First-principles data

Formula  Space group  System  measured  Theory  Remark  Result
Ba5(PO4)3Br  P63/m  -  -  DFT-r2SCAN  -  square root of the c-axis mean-square displacement (MSD) of Br at 298 K 0.107 Å; rms displacement of Br perpendicular to c at 298 K 0.104 Å
Dion–Jacobson layered perovskite Nb2BiCsO7  -  -  -  DFT-r2SCAN  -  calculated maximum bandgap in the neighbourhood of the Fermi energy 3.044 eV; calculated HOMO-LUMO gap 3.044 eV
Hg<sub>2</sub>BeTe<sub>3</sub>  Cmc2<sub>1</sub>  temperature: 300  -  DFT-HSE06  -  c-axis lattice thermal conductivity at 300 K from the Boltzmann transport equation with HSE06 1.44 W m-1 K-1
Co(O<sub>2</sub>)F<sub>2</sub>  P2/c  -  -  r²SCAN+U+rVV10 shifted to the HSE06 gap  -  refractive index for 589 nm light polarised parallel to the b-axis 1.47; refractive index n<sub>c</sub> at 589 nm 1.47; RI at 589 nm (along a) 1.55
Y<sub>3</sub>Mg<sub>2</sub>RhIr<sub>2</sub>In  Amm2  -  -  DFT-r2SCAN  metallic, and in good metals electrons carry most of the heat  ratio of bulk modulus to shear modulus 2.94; v<sub>l</sub> 4.23 km s⁻¹; S-wave velocity V<sub>S</sub> 2.05 km s⁻¹; average elastic wave velocity v<sub>m</sub> 2.30 km s⁻¹; θ<sub>D</sub> 249 K; amorphous limit of the lattice thermal conductivity 0.61 W m-1 K-1
MgIrP  P-6m2  -  -  DFT-r2SCAN  doubtful  avg. Fermi velocity v<sub>F</sub> 6.544 10⁵ m/s
Y2RhGa3  Cm  -  -  DFT-r2SCAN  metallic, and in good metals electrons carry most of the heat  electronic contribution to the thermal conductivity (WF law, PBEsol, 300 K) 16 W m-1 K-1; ratio of bulk modulus to shear modulus 2.16; v<sub>l</sub> 4.68 km s⁻¹; S-wave velocity V<sub>S</sub> 2.50 km s⁻¹; average elastic wave velocity v<sub>m</sub> 2.80 km s⁻¹; θ<sub>D</sub> 308 K; amorphous limit of the lattice thermal conductivity 0.74 W m-1 K-1
Pd<sub>2</sub>TiIn  Fm-3m  -  -  rev-vdW-DF2  -  spin moment per Ti atom 0.00 μB
Cs<sub>2</sub>Cd(SeO<sub>3</sub>)<sub>2</sub>  R-3m  300 K  -  DFT-r2SCAN  -  intragrain lattice thermal conductivity along a for a grain size of 100 nm 1.3 W m-1 K-1; lattice thermal conductivity κ<sub>L</sub> of an individual 100 nm crystallite along the b axis 1.3 W m-1 K-1; intragranular κ<sub>lat</sub> along the c axis (grain size 100 nm) 0.65 W m-1 K-1
Ti3WCu3  R3m  -  -  EAM (force field)  -  elastic tensor component C<sub>44</sub> 36.56 GPa; Poisson's ratio from the Hill-averaged bulk and shear moduli 0.361; longitudinal sound velocity v<sub>l</sub> (polycrystalline) 4.497 km s⁻¹; v<sub>t</sub> (polycrystal) 2.097 km s⁻¹; Debye temperature (elastic) 281.1 K
Ba<sub>2</sub>VO(PO<sub>4</sub>)<sub>2</sub>  C2/c  -  -  r²SCAN+U  -  m(V) 0.71 μB
AlB<sub>2</sub> (aluminum diboride)  R-3m  -  -  r²SCAN, with independent particles  -  k<sub>film</sub>(193 nm) 1.86; film RI at 193 nm 2.47; film thickness required to reach an optical density of 3 at 193 nm 55 nm
o'-P2O5  Pnma  at 600 K  -  r²SCAN+rVV10  -  median speed of the phonons responsible for heat conduction along the easiest heat-flow direction 3.2 km s⁻¹; median relaxation time of heat-carrying phonons along the highest-κ direction 1.2 ps
Sc<sub>4</sub>Zr<sub>3</sub>O<sub>12</sub> (scandium zirconate)  P-1  300 K  -  DFT-r2SCAN  -  frequency ω at which the normalized cumulative κ<sub>L</sub> of 100 nm grains reaches 50% 74 cm^-1; frequency ω at which the normalized cumulative κ<sub>L</sub> of 100 nm grains reaches 90% 262 cm^-1
Ta<sub>4</sub>VSb<sub>11</sub>O<sub>32</sub>  P1  -  -  DFT-r2SCAN  -  E<sub>form</sub> -2.0 eV atom⁻¹
Pb<sub>3</sub>CdSSe<sub>3</sub>  R3m  -  -  DFT-PBEsol  -  calculated smallest direct gap 0.394 eV
V<sub>2</sub>CPb  P6<sub>3</sub>/mmc  -  -  DFT-r2SCAN  -  volume per atom 14 Å³/atom
Au3Ge2Bi2  C2/m  -  -  r²SCAN+rVV10  -  C<sub>46</sub> -2.7 GPa
cubic antiperovskite Ca<sub>3</sub>SnO  -  -  -  DFT-r2SCAN  -  convex hull distance ΔE<sub>hull</sub> 0.0 meV per atom; E<sub>coh</sub> 4.28 eV atom⁻¹; crystallographic density D<sub>x</sub> 3.79 g/cm^3; energy of formation including the spin-orbit interaction -1.808 eV atom⁻¹
YAu<sub>5</sub>  Cm  -  -  DFT-r2SCAN  -  density of electronic states at ε<sub>F</sub> 0.50 per eV per atom
hP12-WB2  P63/mmc  holes  -  r²SCAN + SOC  The undoped crystal's own electrons and holes change the coefficient by 10 μV/K or more up to 10²¹ per cm³ at 300 K, up to 10²¹ at 600 K and up to 10²¹ at 900 K, and the second set's often at heavier doping and lower temperature too. Those values, of which some even have their sign reversed, hang on the overlap, and on giving electrons and holes the same relaxation time. r2SCAN can close a real gap  Seebeck coefficient α for a doping density of 1e+18/cm³ at 600 K -5 μV/K; Seebeck coefficient α for a doping density of 1e+19/cm³ at 600 K -5 μV/K; Seebeck coefficient α for a doping density of 1e+20/cm³ at 600 K -5 μV/K
C<sub>12</sub>H<sub>13</sub>ClO<sub>4</sub>  P-1  -  -  DFT-HSE06  -  calculated energy band gap 3.9 eV
LaBiO<sub>4</sub>  P2<sub>1</sub>/c  valence-band holes  -  r²SCAN + SOC  The undoped crystal's own electrons and holes change the coefficient by 10 μV/K or more up to 10¹⁸ per cm³ at 900 K, and the second set's often at heavier doping and lower temperature too. Those values hang on the gap, and on giving electrons and holes the same relaxation time. r2SCAN usually makes a gap too narrow. HSE06 gives these bands a gap of 2.23 eV  Seebeck coefficient α for a doping density of 1e+18/cm³ at 300 K 671 μV/K; Seebeck coefficient α for a doping density of 1e+19/cm³ at 300 K 473 μV/K; Seebeck coefficient α for a doping density of 1e+20/cm³ at 300 K 277 μV/K; Seebeck coefficient α for a doping density of 1e+21/cm³ at 300 K 102 μV/K
Fe<sub>14</sub>CoZn  Cmmm  -  -  r²SCAN + SOC  -  m<sub>orb</sub>(Co) for M ∥ c 0.064 μB; m<sub>orb</sub>(Co) for M ∥ b 0.062 μB
RbAl3P6O20  C2221  -  -  DFT-r2SCAN  -  convex hull distance ΔE<sub>hull</sub> 0.0 meV per atom; E<sub>coh</sub> 5.64 eV atom⁻¹; crystallographic density D<sub>x</sub> 2.91 g/cm^3
NiCu<sub>5</sub>  Cmmm  under 5 GPa pressure  -  DFT-HSE06  -  volume per atom 11 Å³/atom
Ni<sub>8</sub>Ir  I4/mmm  -  -  DFT-r2SCAN  -  resistivity × MFP, worst axis 8.13 ×10⁻¹⁶ Ω m²; charge-current spin polarization P<sub>j</sub> 58 %
ZrIrP  F-43m  -  -  DFT-PBEsol  -  isotropic shear modulus μ (Hill approximation) 62.02 GPa; Hill-averaged Young's modulus 167.3 GPa; elastic tensor component C<sub>11</sub> 254.4 GPa; elastic tensor component C<sub>12</sub> 150.1 GPa; elastic tensor component C<sub>44</sub> 69.62 GPa
hexagonal lanthanum oxide  -  Mo at the La position (Mo<sub>La</sub>)  -  DFT-HSE06  -  PL FWHM (300 K, electron capture, initial charge +3) 0.74 eV
chalcopyrite zinc silicon arsenide  -  -  thermal conductivity 14 W/(m K) (300 K)  Boltzmann equation in r²SCAN+rVV10  -  relative coherence contribution to the lattice thermal conductivity at 300 K (BTE, r2SCAN) 0.71 %; lattice thermal conductivity anisotropy ratio κ<sub>max</sub>/κ<sub>min</sub> at 300 K (BTE, r2SCAN) 1.11; lattice thermal conductivity along the least conductive direction at 300 K (BTE, r2SCAN) 21.22 W m-1 K-1; r2SCAN BTE mode-averaged phonon linewidth normalized by frequency at 300 K 0.44 %; average lattice thermal conductivity at 300 K from the Boltzmann transport equation with r2SCAN 22.81 W m-1 K-1
PdTeSe2  P2/c  -  -  DFT-r2SCAN  -  Se 4p orbital occupancy per atom 4.3; centroid of the occupied Se 4p PDOS (E<sub>F</sub> = 0) -3.67 eV
interface between a-Al<sub>0.6</sub>P<sub>0.4</sub>O<sub>1.16</sub>N<sub>0.5</sub> and 4H-SiC  -  -  -  dielectric-dependent PBE0  a learned potential made the glass  calculated forbidden gap width of the dielectric 6.744 eV